DFT results

ThCu2As2 (P-3m1) / HSE06 / mean atomic volume 20.0 A^3/atom
W2SSe3 (Pmn2_1), biaxial ε∥ = -1.5%, (001) plane / GFN1-xTB (tight binding) / mean atomic volume 17.9 A^3/atom
HfTi3O8 (Cmmm), biaxial ε∥ = +0.75%, (010) plane / PBEsol / mean atomic volume 11.0 A^3/atom
D022 titanium trialuminide (I4/mmm) / AM05 / mean atomic volume 15.5 A^3/atom
rock-salt strontium monosulfide (Fm-3m), biaxial ε∥ = -1.5%, (001) plane / PBE+D3(BJ) / mean atomic volume 26.2 A^3/atom; vs observed: unstrained SrS (Fm-3m): volume 27.27 Å³/atom (diffraction)
cubic ceric oxide, biaxial ε∥ = -2%, (001) plane / LAK / mean atomic volume 13.4 A^3/atom; vs observed: unstrained CeO2 (Fm-3m): volume 13.18 Å³/atom (298 K, diffraction)
TlBr2F (C2/m) / r2SCAN+rVV10 / mean atomic volume 29.3 A^3/atom
CaThCoH5 (I4mm) / r2SCAN / mean atomic volume 10.8 A^3/atom
Ru4GeSi3 (R3) / LDA / mean atomic volume 13.0 A^3/atom
KAgSe (P63/mmc) / HSEsol / mean atomic volume 26.6 A^3/atom; vs observed: KAgSe (P4/nmm): volume 25.84 Å³/atom (diffraction)
CaNi2(BO3)2 (Pnnm) / r2SCAN+U / mean atomic volume 9.9 A^3/atom
B2 RuGa / PBE / mean atomic volume 13.9 A^3/atom; vs observed: volume 13.64 Å³/atom (diffraction)
antifluorite dirubidium telluride, uniaxially strained by -2% along [001] / PBE / mean atomic volume 52.4 A^3/atom
SrPdN (P4_2/mmc) / PBE / mean atomic volume 19.1 A^3/atom
Au2SO4 (C222) / PBE / mean atomic volume 20.2 A^3/atom
vanadium(III) nitride (VN) (P6_3/mmc), NiAs-type starting geometry / PET-OMat-S (machine-learned potential) / mean atomic volume 8.7 A^3/atom; vs observed: VN (Fm-3m): volume 8.77 Å³/atom (diffraction)